crystal & symmetry & case & measured & theory & remark & result \\
\hline
L12 PtCu$_{3}$ & - & +2.4% uniaxial strain along [001], other dimensions held & - & MEAM (force field) & - & lowest optical phonon at the zone centre (negative if imaginary) 98.17 cm⁻¹ \\
fluorite-type lanthanum dihydride (110) surface & - & - & - & PBE & - & surface energy 0.83 J/m2 \\
CaZn$_{3}$C$_{2}$O$_{8}$ & P2$_{1}$/m, no. 11 & - & - & r²SCAN & - & formation energy -1.70 eV/atom \\
LuZr$_{2}$N & R3m, no. 160 & - & - & r2SCAN+rVV10 & - & density 8.24 g/cm³; cohesive energy 6.33 eV/atom; states at Fermi level 0.485 per eV per atom \\
Li2CN2 & I4/mmm & - & - & TPSS & - & calculated band gap 4.23 eV \\
Lu$_{2}$O$_{2}$Se (lutetium oxyselenide) & P6$_{3}$/mmc, no. 194 & - & - & r²SCAN & - & density 9.44 g/cm³; energy above competing phases -79 meV/atom; cohesive energy 6.73 eV/atom \\
ScNbNi$_{2}$Sn$_{2}$ & I$\bar{4}$2d, no. 122 & - & - & PBE & - & formation energy -0.54 eV/atom \\
MnTcO$_{3}$ & R$\bar{3}$, no. 148 & double counting: following, kelvin: 600 & - & PBEsol+DMFT at 600 K, paramagnetic & - & paramagnet's gap by DMFT 1.4 eV; paramagnet's largest lasting local moment along one axis by DMFT 4.8 μB; largest instantaneous local moment along one axis by DMFT 4.81 μB \\
ErIr2Si2 & I4/mmm & - & - & r²SCAN & - & volume 16.2 Å³/atom \\
Al3N2P & P3m1 & - & - & PBEsol & - & density of states within about 0.2 eV of the Fermi level 0.130 states/eV per atom; shear modulus (Hill average) 59.38 GPa; Young's modulus (Hill average) 154.6 GPa; elastic constant C11 205.5 GPa; elastic constant C12 61.34 GPa; elastic constant C13 88.71 GPa \\
NbO (niobium monoxide) & Pm$\bar{3}$m, no. 221 & at 3 GPa & NbO (Pm-3m) at ambient pressure: volume = 12.44 Å³/atom (diffraction) & LDA & - & volume 11.8 Å³/atom \\
Cd$_{2}$Sn$_{2}$STe$_{3}$ & Pmmm, no. 47 & on the lattice of Ge2Sn2STe3 & - & PBEsol & - & mean distance to the nearest neighbour 2.911 Å; mean distance from the Cd site to its 6 nearest neighbours 2.983 Å \\
Rb$_{2}$ScF$_{5}$ & P4/mmm, no. 123 & - & - & r²SCAN & - & density 3.18 g/cm³; cohesive energy 4.89 eV/atom \\
NaSbF$_{6}$ (sodium hexafluoroantimonate) & Fm$\bar{3}$m, no. 225 & - & - & PBEsol & without LO-TO splitting & highest zone-center phonon 628 cm-1 \\
RbNaHfF$_{6}$ & Cmcm, no. 63 & - & - & r²SCAN & - & density 4.42 g/cm³; cohesive energy 5.14 eV/atom \\
NaAuSe & Pnma, no. 62 & - & - & Slack's formula on r2SCAN+rVV10's elastic constants & - & lattice thermal conductivity at 300 K by Slack's formula 0.2 W/(m K) \\
PtTeSe & P3m1, no. 156 & - & - & r2SCAN+D3 & - & density 9.88 g/cm³; energy above competing phases 14 meV/atom; states at Fermi level 0.30 per eV per atom \\
NbO2I & Ama2 & - & - & r2SCAN+rVV10 & - & density 5.42 g/cm³; energy above competing phases -20 meV/atom; cohesive energy 5.71 eV/atom \\
TlBiCu$_{2}$O$_{4}$ & Imm2, no. 44 & - & - & r2SCAN+rVV10 & - & density 9.05 g/cm³; energy above competing phases 47 meV/atom; cohesive energy 3.98 eV/atom \\
SrCO$_{3}$ (strontium carbonate) & P2$_{1}$/m, no. 11 & - & SrCO3 (strontianite (aragonite type), Pnma): shear modulus = 32 GPa (single crystal, 298 K, from single-crystal stiffnesses, Brillouin spectroscopy) & r²SCAN & - & shear modulus 29 GPa; Young's modulus 75 GPa \\
Fe$_{2}$TiS$_{4}$ & C2/m, no. 12 & - & - & r²SCAN & - & magnetic moment 0.00 μB/atom \\
Hf$_{2}$MnIr & R$\bar{3}$m, no. 166 & - & - & r²SCAN & - & density 14.30 g/cm³; cohesive energy 6.33 eV/atom; states at Fermi level 0.54 per eV per atom \\
Ti2B2C & R-3m & compare: mixture & - & LDA against the same mixture & - & energy in LDA above the mixture of its competing phases 0.0 meV per atom \\
Mn$_{3}$B$_{4}$ & Immm, no. 71 & - & volume = 8.24 Å³/atom (diffraction) & r²SCAN & - & volume 8.1 Å³/atom \\